DFT results

| crystal | symmetry | functional | result | experiment |
|---|---|---|---|---|
| SrTa2O6 | Pnma | GGA-PBEsol | unit cell dimension a 11.039 Å; b-axis length 7.623 Å; unit-cell edge length c 5.590 Å | a = 11.013, b = 7.632, c = 5.621 Å (diffraction, on the paper's own axes) |
| B2 LaAg | - | r2SCAN meta-GGA | unit cell dimension a 3.816 Å | a = 3.79 Å (CsCl type) |
| hcp Ho | P63/mmc | r2SCAN meta-GGA | unit cell dimension a 3.575 Å; unit-cell edge length c 5.717 Å | a = 3.58, c = 5.62 Å (hcp, 298 K) |
| HfPtSi | Pnma | GGA-PBEsol | unit cell dimension a 6.519 Å; b-axis length 3.867 Å; unit-cell edge length c 7.495 Å; density 14.12 g/cm^3; average nearest-neighbour interatomic distance 2.546 Å | a = 6.544, b = 3.88, c = 7.5 Å (X-ray diffraction, on the paper's own axes) |